| Element | First ionisation energy (kJ/mol) |
|---|---|
| thallium | 589 |
| lead | 716 |
| bismuth | 703 |
| polonium | 812 |